Calculated properties

Task: estimate the DFT (PBEsol) result for wurtzite beryllia (at 6 GPa).
Answer: calculated band gap 7.75 eV
Experimentally, BeO (wurtzite, P63mc) at ambient pressure has a band gap of 10.6 eV.

Task: estimate the r2SCANh result for Sr2TiSnO6 [I4/m].
Answer: E_form -2.97 eV/atom

Task: estimate the r2SCAN+rVV10 result for H6 La1 Na1 Rh1 [Pmmm, orthorhombic] (wavelength: 633, thickness: 10).
Answer: smallest eigenvalue of the plasma frequency tensor 0.90 eV, transparency bandwidth above the lowest plasmon energy 0.66 eV, reflectance at 633 nm 39 %, plasmonic FOM (−Re ε/Im ε) at 633 nm 0.00, L* 62 and CIELAB a* 8

Task: estimate the r2SCAN meta-GGA result for Zn2BrF3 [P21].
Answer: Fröhlich polaron coupling constant αe of conduction-band electrons 3.65, large electron polaron binding energy 112.4 meV, Fröhlich αh 9.05, average LO phonon energy 29 meV, electronic dielectric constant used for the polaron calculation 2.62 and static relative permittivity εs entering the polaron model 7.5

Q: What does r2SCAN meta-GGA give for Ag3 Ga8 Y3 [Immm, orthorhombic]?
A: The E_form is -0.51 eV/atom.

Task: estimate the r2SCAN meta-GGA result for BiZrF7 [P21].
Answer: E_form -3.38 eV/atom

Task: estimate the r2SCAN+U result for As3 Cr1 O6 [Aem2, orthorhombic].
Answer: maximum on-site magnetic moment 2.39 Bohr magnetons, saturation magnetisation μ_0M_s 0.00 T and energy of the lowest non-ferromagnetic order relative to the ferromagnetic state -93 meV per magnetic atom

Task: estimate the r2SCAN with spin-orbit coupling result for Bi1 Ca1 Li1 [Pnma, orthorhombic].
Answer: r2SCAN spin splitting at the valence band maximum 0.000 meV, Rashba parameter at the VBM (r2SCAN) 0.00 eV Å, CBM spin splitting (r2SCAN) 0.000 meV, αR (CBM, r2SCAN) 0.00 eV Å and valley splitting energy at the top of the valence band with the r2SCAN meta-GGA 0.000 meV